Calculated properties

Compound, Symmetry, Case, Method, Result, observed
HfSnS4, I-4, -, PET-OMAD-S (machine-learned potential), lowest zone-centre optic mode frequency (negative when imaginary) 69.46 cm⁻¹; mean linear expansion coefficient α at 300 K 26.30 ×10⁻⁶ K⁻¹; Grüneisen γ(300 K) 0.602; isobaric heat capacity at 300 K 137.88 J/(mol K); absolute entropy at 298.15 K 218.10 J/(mol K), -
PtRe, "Pmma, No. 51", -, DFT-PBEsol, lowest zone-centre optic mode frequency (negative when imaginary) 78.67 cm⁻¹; mean linear expansion coefficient α at 300 K 6.444 ×10⁻⁶ K⁻¹; Grüneisen γ(300 K) 2.474; isobaric heat capacity at 300 K 49.82 J/(mol K); absolute entropy at 298.15 K 73.18 J/(mol K), -
B20 PtAl, P213, at 7.5 GPa, DFT-PBEsol, lowest zone-centre optic mode frequency (negative when imaginary) 109.3 cm⁻¹; mean linear expansion coefficient α at 300 K 7.606 ×10⁻⁶ K⁻¹; Grüneisen γ(300 K) 2.030; isobaric heat capacity at 300 K 45.64 J/(mol K); absolute entropy at 298.15 K 58.68 J/(mol K), -
NbGa3, I4/mmm, -, DFT-PBEsol, lowest zone-centre optic mode frequency (negative when imaginary) 90.27 cm⁻¹; mean linear expansion coefficient α at 300 K 11.10 ×10⁻⁶ K⁻¹; α_⊥c(300 K) 10.61 ×10⁻⁶ K⁻¹; α_c at 300 K 12.09 ×10⁻⁶ K⁻¹; Grüneisen γ(300 K) 1.810; isobaric heat capacity at 300 K 96.32 J/(mol K), -
In2IrLi, "Fm-3m, No. 225", -, DFT-PBEsol, lowest zone-centre optic mode frequency (negative when imaginary) 127.8 cm⁻¹; mean linear expansion coefficient α at 300 K 13.38 ×10⁻⁶ K⁻¹; Grüneisen γ(300 K) 2.041; isobaric heat capacity at 300 K 96.44 J/(mol K); absolute entropy at 298.15 K 145.48 J/(mol K), -
2H-LiNbS2, P63/mmc, -, DFT-PBEsol, lowest zone-centre optic mode frequency (negative when imaginary) 61.22 cm⁻¹; mean linear expansion coefficient α at 300 K 12.02 ×10⁻⁶ K⁻¹; α_⊥c(300 K) 7.756 ×10⁻⁶ K⁻¹; α_c at 300 K 20.55 ×10⁻⁶ K⁻¹; Grüneisen γ(300 K) 1.351; isobaric heat capacity at 300 K 86.32 J/(mol K), -
L12 Cu3Pt, -, at 1.5 GPa, DFT-PBEsol, lowest zone-centre optic mode frequency (negative when imaginary) 145.7 cm⁻¹; mean linear expansion coefficient α at 300 K 10.93 ×10⁻⁶ K⁻¹; Grüneisen γ(300 K) 2.075; isobaric heat capacity at 300 K 97.40 J/(mol K); absolute entropy at 298.15 K 133.72 J/(mol K), -
ZrSiSe, P4/nmm, -, DFT-PBEsol, lowest zone-centre optic mode frequency (negative when imaginary) 113.0 cm⁻¹; mean linear expansion coefficient α at 300 K 8.971 ×10⁻⁶ K⁻¹; Grüneisen γ(300 K) 1.462; isobaric heat capacity at 300 K 68.49 J/(mol K); absolute entropy at 298.15 K 79.20 J/(mol K), -
half-Heusler TiIrSb, F-43m, -, DFT-PBEsol, lowest zone-centre optic mode frequency (negative when imaginary) 194.6 cm⁻¹; mean linear expansion coefficient α at 300 K 6.461 ×10⁻⁶ K⁻¹; Grüneisen γ(300 K) 1.653; isobaric heat capacity at 300 K 70.41 J/(mol K); absolute entropy at 298.15 K 93.99 J/(mol K), -
PtTiSi, "F-43m, No. 216", -, DFT-PBEsol, lowest zone-centre optic mode frequency (negative when imaginary) 258.0 cm⁻¹; mean linear expansion coefficient α at 300 K 6.274 ×10⁻⁶ K⁻¹; Grüneisen γ(300 K) 1.532; isobaric heat capacity at 300 K 67.14 J/(mol K); absolute entropy at 298.15 K 78.33 J/(mol K), -
Ga2InPAs2, "I-4m2, No. 119", -, DFT-PBEsol, lowest zone-centre optic mode frequency (negative when imaginary) 55.50 cm⁻¹; mean linear expansion coefficient α at 300 K 5.592 ×10⁻⁶ K⁻¹; Grüneisen γ(300 K) 0.703; isobaric heat capacity at 300 K 138.84 J/(mol K); absolute entropy at 298.15 K 198.24 J/(mol K), -
Sn2Ir, "Fm-3m, No. 225", -, PET-OMAD-S (machine-learned potential), lowest zone-centre optic mode frequency (negative when imaginary) 144.7 cm⁻¹; mean linear expansion coefficient α at 300 K 9.689 ×10⁻⁶ K⁻¹; Grüneisen γ(300 K) 1.839; isobaric heat capacity at 300 K 73.62 J/(mol K); absolute entropy at 298.15 K 119.70 J/(mol K), -
tantalum(III) nitride (TaN), "I41md, No. 109", -, PET-OMAD-S (machine-learned potential), lowest zone-centre optic mode frequency (negative when imaginary) 136.3 cm⁻¹; mean linear expansion coefficient α at 300 K 5.710 ×10⁻⁶ K⁻¹; α_⊥c(300 K) 9.408 ×10⁻⁶ K⁻¹; α_c at 300 K -1.685 ×10⁻⁶ K⁻¹; Grüneisen γ(300 K) 1.768; isobaric heat capacity at 300 K 38.96 J/(mol K), "TaN (phase not stated): linear thermal expansion coefficient = 3.6 10⁻⁶/K (300 to 973 K), heat capacity = 42.09 J/(mol K) (298.15 K)"
AlB2-type zirconium boride (ZrB2), -, at 2.5 GPa, DFT-PBEsol, lowest zone-centre optic mode frequency (negative when imaginary) 468.1 cm⁻¹; mean linear expansion coefficient α at 300 K 4.447 ×10⁻⁶ K⁻¹; α_⊥c(300 K) 3.849 ×10⁻⁶ K⁻¹; α_c at 300 K 5.641 ×10⁻⁶ K⁻¹; Grüneisen γ(300 K) 1.319; isobaric heat capacity at 300 K 47.73 J/(mol K), "ZrB2 (AlB2 type (C32), P6/mmm) at ambient pressure: linear thermal expansion coefficient = 5.9 10⁻⁶/K (ceramic); ZrB2 (AlB2 type, P6/mmm) at ambient pressure: heat capacity = 48.37 J/(mol K) (298 K); ZrB2 (P6/mmm) at ambient pressure: linear thermal expansion coefficient = 6.6 10⁻⁶/K (polycrystal, in the basal plane, 298 to 1023 K, high-temperature X-ray diffraction), linear thermal expansion coefficient = 5.9 10⁻⁶/K (along c, 300 K, high-temperature X-ray powder diffraction)"
cubic Laves phase BiAu2, -, -, PET-OMAD-S (machine-learned potential), lowest zone-centre optic mode frequency (negative when imaginary) 13.10 cm⁻¹; mean linear expansion coefficient α at 300 K 19.26 ×10⁻⁶ K⁻¹; Grüneisen γ(300 K) 3.529; isobaric heat capacity at 300 K 78.42 J/(mol K); absolute entropy at 298.15 K 168.03 J/(mol K), -
Sc2InN3, "P3m1, No. 156", -, PET-OMAD-S (machine-learned potential), lowest zone-centre optic mode frequency (negative when imaginary) 81.13 cm⁻¹; mean linear expansion coefficient α at 300 K 3.560 ×10⁻⁶ K⁻¹; Grüneisen γ(300 K) 0.683; isobaric heat capacity at 300 K 114.54 J/(mol K); absolute entropy at 298.15 K 113.58 J/(mol K), -
ordered Ge0.125Si0.875, "R3m, No. 160", -, PET-OMAD-S (machine-learned potential), lowest zone-centre optic mode frequency (negative when imaginary) 70.24 cm⁻¹; mean linear expansion coefficient α at 300 K 2.570 ×10⁻⁶ K⁻¹; α_⊥c(300 K) 2.833 ×10⁻⁶ K⁻¹; α_c at 300 K 2.045 ×10⁻⁶ K⁻¹; Grüneisen γ(300 K) 0.392; isobaric heat capacity at 300 K 20.53 J/(mol K), -
wurtzite CdSe, P63mc, -, DFT-PBEsol, lowest zone-centre optic mode frequency (negative when imaginary) 29.86 cm⁻¹; mean linear expansion coefficient α at 300 K 3.449 ×10⁻⁶ K⁻¹; α_⊥c(300 K) 3.840 ×10⁻⁶ K⁻¹; Grüneisen γ(300 K) 0.382; isobaric heat capacity at 300 K 48.18 J/(mol K); absolute entropy at 298.15 K 86.54 J/(mol K), "linear thermal expansion coefficient = 3.8 10⁻⁶/K (300 K), linear thermal expansion coefficient = 4.13 10⁻⁶/K (in the basal plane, 300 K, handbook value), heat capacity = 48.8 J/(mol K) (wurtzite, 298 K), standard entropy = 86.5 J/(mol K) (α, 298 K)"
Hg2Pt, "P4/mmm, No. 123", -, DFT-PBEsol, lowest zone-centre optic mode frequency (negative when imaginary) 51.69 cm⁻¹; mean linear expansion coefficient α at 300 K 9.925 ×10⁻⁶ K⁻¹; α_⊥c(300 K) 12.83 ×10⁻⁶ K⁻¹; α_c at 300 K 4.119 ×10⁻⁶ K⁻¹; Grüneisen γ(300 K) 1.633; isobaric heat capacity at 300 K 75.21 J/(mol K), -
IrRu, "P-6m2, No. 187", -, DFT-PBEsol, lowest zone-centre optic mode frequency (negative when imaginary) 171.9 cm⁻¹; mean linear expansion coefficient α at 300 K 5.866 ×10⁻⁶ K⁻¹; α_⊥c(300 K) 5.163 ×10⁻⁶ K⁻¹; α_c at 300 K 7.273 ×10⁻⁶ K⁻¹; Grüneisen γ(300 K) 2.253; isobaric heat capacity at 300 K 48.64 J/(mol K), -
D022 titanium trialuminide (TiAl3), "I4/mmm, No. 139", -, DFT-PBEsol, lowest zone-centre optic mode frequency (negative when imaginary) 202.9 cm⁻¹; mean linear expansion coefficient α at 300 K 10.57 ×10⁻⁶ K⁻¹; α_⊥c(300 K) 10.69 ×10⁻⁶ K⁻¹; α_c at 300 K 10.32 ×10⁻⁶ K⁻¹; Grüneisen γ(300 K) 1.495; isobaric heat capacity at 300 K 89.92 J/(mol K), "linear thermal expansion coefficient = 14 10⁻⁶/K, linear thermal expansion coefficient = 13.5 10⁻⁶/K, heat capacity = 98.38 J/(mol K) (298 K)"
pyrite-type rhodium diselenide (RhSe2), -, -, DFT-PBEsol, lowest zone-centre optic mode frequency (negative when imaginary) 60.53 cm⁻¹; mean linear expansion coefficient α at 300 K 7.319 ×10⁻⁶ K⁻¹; Grüneisen γ(300 K) 1.331; isobaric heat capacity at 300 K 72.84 J/(mol K); absolute entropy at 298.15 K 100.86 J/(mol K), -
titanium monoaluminide (TiAl), "P-3m1, No. 164", -, PET-OMAD-S (machine-learned potential), lowest zone-centre optic mode frequency (negative when imaginary) 106.3 cm⁻¹; mean linear expansion coefficient α at 300 K -0.326 ×10⁻⁶ K⁻¹; α_⊥c(300 K) -16.28 ×10⁻⁶ K⁻¹; α_c at 300 K 31.58 ×10⁻⁶ K⁻¹; Grüneisen γ(300 K) -0.038; isobaric heat capacity at 300 K 45.86 J/(mol K), "TiAl (L1_0, P4/mmm): linear thermal expansion coefficient = 11 10⁻⁶/K; TiAl (P4/mmm): linear thermal expansion coefficient = 11 10⁻⁶/K (296 to 1273 K), heat capacity = 49.24 J/(mol K) (298 K); TiAl (γ, P4/mmm): linear thermal expansion coefficient = 11 10⁻⁶/K (polycrystal, 300 K)"
thallium antimony ditelluride (TlSbTe2), "R-3m, No. 166", -, PET-OMAD-S (machine-learned potential), lowest zone-centre optic mode frequency (negative when imaginary) 52.63 cm⁻¹; mean linear expansion coefficient α at 300 K 25.56 ×10⁻⁶ K⁻¹; Grüneisen γ(300 K) 1.971; isobaric heat capacity at 300 K 103.00 J/(mol K); absolute entropy at 298.15 K 211.64 J/(mol K), -
YTlSe2, R-3m, -, PET-OMAD-S (machine-learned potential), lowest zone-centre optic mode frequency (negative when imaginary) 43.55 cm⁻¹; mean linear expansion coefficient α at 300 K 22.52 ×10⁻⁶ K⁻¹; α_⊥c(300 K) 8.449 ×10⁻⁶ K⁻¹; α_c at 300 K 50.66 ×10⁻⁶ K⁻¹; Grüneisen γ(300 K) 1.969; isobaric heat capacity at 300 K 101.12 J/(mol K), -
hcp rhenium (Re), "P63/mmc, No. 194", at 4 GPa, PET-OMAD-S (machine-learned potential), lowest zone-centre optic mode frequency (negative when imaginary) 116.5 cm⁻¹; mean linear expansion coefficient α at 300 K 8.178 ×10⁻⁶ K⁻¹; α_⊥c(300 K) 5.919 ×10⁻⁶ K⁻¹; α_c at 300 K 12.70 ×10⁻⁶ K⁻¹; Grüneisen γ(300 K) 3.032; isobaric heat capacity at 300 K 24.58 J/(mol K), "Re (P63/mmc) at ambient pressure: linear thermal expansion coefficient = 7 10⁻⁶/K (in the basal plane, 293 to 1200 K), linear thermal expansion coefficient = 6.25 10⁻⁶/K (along c, 293 to 1200 K), Grüneisen parameter = 2.44; Re (hcp, P63/mmc) at ambient pressure: linear thermal expansion coefficient = 6.7 10⁻⁶/K (293 K), heat capacity = 25.7 J/(mol K) (293 K)"
GaY3N4, "P-4m2, No. 115", -, DFT-PBEsol, lowest zone-centre optic mode frequency (negative when imaginary) 89.54 cm⁻¹; mean linear expansion coefficient α at 300 K 3.426 ×10⁻⁶ K⁻¹; Grüneisen γ(300 K) 0.608; isobaric heat capacity at 300 K 160.08 J/(mol K); absolute entropy at 298.15 K 174.00 J/(mol K), -
cubic ruthenium diselenide (RuSe2), -, at 1.5 GPa, DFT-PBEsol, lowest zone-centre optic mode frequency (negative when imaginary) 135.9 cm⁻¹; mean linear expansion coefficient α at 300 K 6.575 ×10⁻⁶ K⁻¹; Grüneisen γ(300 K) 1.509; isobaric heat capacity at 300 K 68.88 J/(mol K); absolute entropy at 298.15 K 79.41 J/(mol K), "RuSe2 (Pa-3) at ambient pressure: linear thermal expansion coefficient = 8.87 10⁻⁶/K (powder, 298 K, X-ray diffraction), heat capacity = 69.96 J/(mol K) (powder, 298.15 K, adiabatic calorimetry); RuSe2 (pyrite type, Pa-3) at ambient pressure: standard entropy = 81.6 J/(mol K) (298 K)"
BiLiSe2, "R-3m, No. 166", -, DFT-PBEsol, lowest zone-centre optic mode frequency (negative when imaginary) 70.52 cm⁻¹; mean linear expansion coefficient α at 300 K 23.96 ×10⁻⁶ K⁻¹; α_⊥c(300 K) 22.13 ×10⁻⁶ K⁻¹; α_c at 300 K 27.62 ×10⁻⁶ K⁻¹; Grüneisen γ(300 K) 1.741; isobaric heat capacity at 300 K 99.92 J/(mol K), -
D022 niobium trialuminide (NbAl3), "I4/mmm, No. 139", -, DFT-PBEsol, lowest zone-centre optic mode frequency (negative when imaginary) 174.4 cm⁻¹; mean linear expansion coefficient α at 300 K 8.718 ×10⁻⁶ K⁻¹; α_⊥c(300 K) 8.163 ×10⁻⁶ K⁻¹; α_c at 300 K 9.829 ×10⁻⁶ K⁻¹; Grüneisen γ(300 K) 1.509; isobaric heat capacity at 300 K 88.48 J/(mol K), -
calcium magnesium nitride (CaMg2N2), "P-3m1, No. 164", -, DFT-PBEsol, lowest zone-centre optic mode frequency (negative when imaginary) 184.4 cm⁻¹; mean linear expansion coefficient α at 300 K 11.66 ×10⁻⁶ K⁻¹; α_⊥c(300 K) 8.431 ×10⁻⁶ K⁻¹; α_c at 300 K 18.11 ×10⁻⁶ K⁻¹; Grüneisen γ(300 K) 1.491; isobaric heat capacity at 300 K 99.95 J/(mol K), -
AlAg2Sc, "Fm-3m, No. 225", -, DFT-PBEsol, lowest zone-centre optic mode frequency (negative when imaginary) 98.59 cm⁻¹; mean linear expansion coefficient α at 300 K 14.74 ×10⁻⁶ K⁻¹; Grüneisen γ(300 K) 2.062; isobaric heat capacity at 300 K 98.28 J/(mol K); absolute entropy at 298.15 K 150.12 J/(mol K), -